GGA-PBEsol predicts that Ba3SrAu2O4Br2 (space group Cm) (remark: doubtful) has an electron band mass of 0.63 mₑ.
r²SCAN predicts that Ho<sub>6</sub>Mn<sub>23</sub> intermetallic (space group No. 225) (remark: metallic, and in good metals electrons carry most of the heat) has a bulk/shear modulus ratio of 1.13, a longitudinal sound velocity of 4.54 km s⁻¹, a shear-wave speed c<sub>s</sub> of 2.89 km s⁻¹, an average sound speed v<sub>avg</sub> of 3.18 km s⁻¹, a Debye temperature of 364 K and a glass limit of κ<sub>lat</sub> of 0.85 W m-1 K-1.
HSE predicts that Sb<sub>2</sub>Al<sub>3</sub>P<sub>5</sub> (space group No. 119) (at a pressure of 3 GPa) has a lowest q = 0 optical phonon frequency ν<sub>opt</sub> (minus sign if imaginary) of -75.68 cm-1.
r²SCAN predicts that Ga<sub>5</sub>P<sub>3</sub>Se<sub>3</sub> (space group No. 25) has a bulk/shear modulus ratio of 1.62, a longitudinal sound velocity of 4.87 km s⁻¹, a shear-wave speed c<sub>s</sub> of 2.84 km s⁻¹, an average sound speed v<sub>avg</sub> of 3.15 km s⁻¹, a Debye temperature of 333 K and a glass limit of κ<sub>lat</sub> of 0.74 W m-1 K-1.
r²SCAN predicts that ScAu<sub>3</sub> intermetallic (space group No. 59) has a temperature coefficient of resistivity at 300 K of 0.35 % per K, a ρ(77 K) of 2.9 μΩ cm, a 300 K resistivity of a 8 nm line along the most conductive of the three axes of 27 μΩ cm, a current-weighted carrier mean free path ℓ (300 K) of 11 nm, a Drude relaxation time at 300 K of 14 fs and an electronic contribution to the thermal conductivity at 300 K (Wiedemann–Franz law) of 51 W m-1 K-1.
optB86b-vdW predicts that TiTl<sub>2</sub> intermetallic (space group No. 12) has a maximum atomic magnetic moment μ<sub>max</sub> of 0.98 μ_B, a μ_0M_s of 0.00 T, a magnitude of the spin polarization at the Fermi level of 0.00 % and a magnetic energy difference ΔE = E<sub>other</sub> − E<sub>FM</sub> (lowest-energy other order) of -39 meV per magnetic atom.
r2SCAN+U gives MgMn(CO<sub>3</sub>)<sub>2</sub> (space group No. 148) an energy above the hull (EAH) of 0.0 meV/atom and a calculated density of 3.38 g/cm3.
r²SCAN gives SrRuO<sub>3</sub> (SRO) (space group No. 62) an elastic shear modulus of 77 GPa. As measured, SrRuO3 (Pnma) has a shear modulus of 60.1 GPa (sound velocities).
r²SCAN predicts that La<sub>4</sub>PtAu intermetallic (space group No. 11) has a B<sub>0</sub> of 39 GPa.
r2SCAN+U predicts that Sr<sub>2</sub>CoGaO<sub>5</sub> (strontium cobalt gallium oxide) (space group No. 36) has a highest spin moment in any atom-centred sphere of 2.80 μ_B and an energy of the lowest competing magnetic order relative to the lowest altermagnetic order of -0.9 meV per magnetic atom.
HSE predicts that BaCu<sub>2</sub>SiTe<sub>4</sub> (space group No. 23) has a computed minimum direct band gap of 0.55 eV, a computed electronic band gap E<sub>g</sub> with SOC included of 0.58 eV and a computed minimum vertical band gap in the presence of SOC of 0.58 eV.
HSE predicts that CaZnGa<sub>3</sub> intermetallic (space group No. 119) has a stiffness matrix element C33 of 139.6 GPa, a stiffness matrix element C44 of 45.04 GPa, a ν (Hill average) of 0.212, a speed of sound (longitudinal, polycrystalline) of 4.651 km s⁻¹, a transverse sound velocity v<sub>t</sub> of the polycrystalline aggregate of 2.811 km s⁻¹ and a θ<sub>D</sub> from elastic constants of 343.3 K.
r²SCAN predicts that La<sub>2</sub>ScRh<sub>4</sub>P<sub>3</sub> (lanthanum scandium rhodium phosphide) (space group No. 115) has a CIELAB lightness L* of 72, an a* of 2, a CIELAB b* (+ yellow, − blue) of -4 and a C* of 5.
MS2 gives MnPSe<sub>3</sub> (manganese phosphorus triselenide) (space group No. 148) a Mn spin magnetic moment m<sub>s</sub> of 4.34 μ_B. In the lab, it shows an ordered moment of 4.67 μB (for Mn, give or take 0.15, at 15 K, by neutron total scattering, on a powder).
r2SCAN+rVV10 and r2SCAN gives Ba<sub>6</sub>AsP<sub>3</sub> (space group No. 146) a peak electromechanical coupling k² of the shear thickness mode of 0.3 %, a maximum effective transverse piezoelectric coefficient e<sub>31</sub>,f of 0.07 C/m² and a maximum piezoelectric energy-harvesting figure of merit (FOM) of 0.03 GPa.
r²SCAN predicts that CsUVO<sub>6</sub> (cesium uranium vanadium oxide) (space group No. 14) has an elastic constant C<sub>44</sub> of 40.0 GPa, an elastic constant C<sub>55</sub> of 16.5 GPa, an elastic constant C<sub>66</sub> of 15.7 GPa, an elastic constant C<sub>15</sub> of -3.1 GPa, an elastic constant C<sub>25</sub> of -10.7 GPa and an elastic constant C<sub>35</sub> of -19.2 GPa.